Calculated properties

[r2SCAN] tetragonal LaY₃Cu₄ [P4/mmm, tetragonal]: Cu 3d electron count per atom (filled states) = 9.7, centre of gravity of the occupied Cu 3d states with respect to the Fermi energy = -3.12 eV
[r2SCAN] Ba2Ta2O7 [Cmcm], at 600 K: phonon frequency below which 50% of the heat is carried = 91 cm^-1, phonon frequency below which 90% of the heat is carried = 371 cm^-1
[r2SCAN] tetragonal ScFe₂P₂ [I4/mmm, tetragonal]: B0 = 192 GPa
[r2SCAN] rhombohedral KScO₂ [R3̄m, rhombohedral], for T = 600 K: third-order force as a percentage of the second-order force for classical thermal displacements = 22, four-phonon share of heat-carrying phonon scattering in per cent = 13, percentage contribution of tunneling to thermal conductivity = 7
[r2SCAN] Ag6HfF12 [R-3]: F_vib including zero-point energy at 50 K = 32 meV atom⁻¹, F_vib including zero-point energy at 100 K = 27 meV atom⁻¹, F_vib including zero-point energy at 200 K = 4 meV atom⁻¹, F_vib including zero-point energy at 298 K = -29 meV atom⁻¹, F_vib including zero-point energy at 600 K = -172 meV atom⁻¹, F_vib including zero-point energy at 1000 K = -420 meV atom⁻¹
[HSE06] trigonal LiInMo₃O₈ [P3m1, trigonal], nitrogen replacing oxygen, 3d position, fractional coordinates 0.5, 0.5, 0.32: (0/+1) level relative to the valence band maximum = 0.46 eV, (0/+1) level's depth below the conduction band minimum = 2.22 eV, (−1/0) level relative to the valence band maximum = 1.07 eV, (−1/0) level's depth below the conduction band minimum = 1.61 eV
[r2SCAN+rVV10] tetragonal Cs₂ZrBr₅Cl [I4mm, tetragonal]: magnitude of the Zr quadrupole coupling constant = 8.39 MHz, highest pure quadrupole resonance frequency of zirconium = 2.52 MHz, principal component of the electric field gradient at the chlorine site = 4.36 ×10²¹ V/m², EFG asymmetry parameter η at the Cl site = 0.00, magnitude of the Cl quadrupole coupling constant = 8.62 MHz, highest pure quadrupole resonance frequency of chlorine = 4.31 MHz
[revPBE0] Mg8SSe7 [P3m1], -4.5% biaxial strain in the (0001) plane: calculated energy gap = 4.40 eV
[self-consistent phonons (a learned potential corrected by r2SCAN+rVV10, on DFT's structure as the potential relaxed it when warm)] AgInTe2 [I-42d], temperature: 300: lowest static phonon frequency in the supercell at 300 K (SCPH, r2SCAN-corrected potential) = 19 cm^-1, SCPH static frequency of the lowest cell-doubling phonon at 300 K with an r2SCAN-corrected MLIP = 22 cm^-1, static frequency of the lowest Γ-point optical phonon at 300 K from SCPH with an r2SCAN-corrected potential = 24 cm^-1, lowest optical phonon frequency at q = 0 in the static limit, if the mode is polar, at 300 K from SCPH with a machine-learned potential corrected to r2SCAN = 24 cm^-1, anharmonicity measure σ including zero-point motion at 300 K from SCPH with an r2SCAN-corrected potential = 0.30, equilibrium volume at 300 K (SCPH, r2SCAN-corrected MLIP) = 33.65 Å³ per atom; vs expt.: volume 33.02 Å³/atom (diffraction)
[r2SCAN] tetragonal SnGeO₄ [I4₁md, tetragonal] (remark: signs depend on the cell's orientation): electro-optic coefficient r33 = 0.21 pm/V, electro-optic coefficient r13 = 0.18 pm/V, electro-optic coefficient r51 = 0.03 pm/V
[r2SCAN] triclinic Hf₂ON₂ [P1, triclinic]: elastic modulus c24 = -1.6 GPa, elastic modulus c25 = -1.4 GPa, elastic modulus c26 = -6.3 GPa, elastic modulus c34 = -0.1 GPa, elastic modulus c35 = 0.2 GPa, elastic modulus c36 = 7.9 GPa
[HSE06] cubic Sr₄As₂Te [Fd3̄m, cubic], (1 1 1) surface plane, outermost layer a half layer of As, subsurface Te, from the bulk band edges: conduction band minimum below the vacuum level = 3.29 eV